Compound & Symmetry & Case & Method & Remark & Magnetic moment per atom [μB/atom] & experiment \\
\hline
Y4RuPt6Ge6 & Im-3m & - & r2SCAN meta-GGA & - & 0.00 & - \\
NaV3O6 & P-1 & - & r²SCAN+U & - & 0.40 & - \\
RbVCl3 (rubidium vanadium chloride) & No. 194 & - & HSE03 & not the ground state; doubtful: it relaxed to a cell whose proportions differ from the given one's by over 8% & 0.60 & - \\
intermetallic Zr4AuZn3 & No. 25 & - & r2SCAN meta-GGA & - & 0.00 & - \\
U4Tc7Si6 (uranium technetium silicide) & No. 229 & - & r2SCAN meta-GGA & - & 0.16 & - \\
Hg2SiF5 & No. 8 & - & r²SCAN+rVV10 & - & 0.00 & - \\
CsGdF4 (cesium gadolinium fluoride) & No. 11 & - & r2SCAN meta-GGA & the magnetic order is undecided & 0.00 & - \\
intermetallic MnPd12Sn3 & No. 123 & - & r2SCAN meta-GGA & - & 0.30 & - \\
In2Sb4S9 & No. 165 & - & HSE06+D3 & - & 0.00 & - \\
CaMnTi8(PO4)12 & No. 148 & - & r²SCAN+U & - & 0.07 & - \\
CaSnGe6Se8 & No. 71 & - & r²SCAN+rVV10 & - & 0.00 & - \\
ZnSn2SiO5 & No. 1 & - & r²SCAN+rVV10 & - & 0.00 & - \\
BaMnOsO6 (barium manganese osmium oxide) & No. 149 & -3% (0001) biaxial strain & DFT (PBEsol) & - & 0.33 & - \\
Cu2CdGeTe2Se2 & C2 & - & r²SCAN+rVV10 & - & 0.00 & - \\
cobalt dititanate (CoTi2O5) & No. 63 & - & r²SCAN+U & - & 0.00 & - \\
inverse Heusler Fe2CoSi & - & - & r2SCAN meta-GGA & - & 1.31 & saturation moment per atom 1.3 μB (polycrystal, 1.8 K, SQUID magnetometry) \\
CrTi2HfC4 (chromium titanium hafnium carbide) & No. 8 & - & DFT (PBEsol) & - & 0.11 & - \\
ZnScMo3O8 (zinc scandium molybdenum oxide) & No. 9 & - & r²SCAN+U & - & 0.00 & - \\
intermetallic Ru2Co2Ag & No. 107 & lattice fixed to that of Ru2Co2Cu & DFT (PBEsol) & - & 0.15 & - \\
cubic perovskite LaCuO3 & - & - & r²SCAN+U+rVV10 & - & 0.00 & - \\
two-layer pseudowollastonite (monocalcium silicate) & - & - & r²SCAN+rVV10 & - & 0.00 & - \\
intermetallic SrCo3AlGa & No. 194 & - & DFT (PBEsol) & - & 0.36 & - \\
manganese aluminum (MnAl) & No. 221 & - & HSE06 hybrid DFT & - & 1.73 & - \\
intermetallic Ti2W13Fe & No. 166 & - & r2SCAN meta-GGA & - & 0.10 & - \\
intermetallic ScHf2Sn2 & No. 127 & - & r2SCAN meta-GGA & - & 0.13 & - \\
Mg2CoH6 (magnesium cobalt hydride) & No. 225 & - & r2SCAN meta-GGA & the magnetic order is undecided & 0.07 & - \\
Mg2VO3 & Immm & - & TPSS & - & 0.00 & - \\
D019 Co3Mo & No. 194 & - & DFT (PBEsol) & - & 0.19 & - \\
intermetallic Ti6IrCu & No. 12 & - & r2SCAN meta-GGA & - & 0.38 & - \\
RbAuPaSe3 (rubidium gold protactinium selenide) & No. 63 & - & r²SCAN+rVV10 & - & 0.00 & - \\
CaHgMo2O8 & P2/c & - & r²SCAN+rVV10 & - & 0.00 & - \\
hcp nickel & No. 194 & - & HSE12 & - & 0.97 & Ni (Fm-3m): saturation moment per atom 0.6 μB (bulk value) \\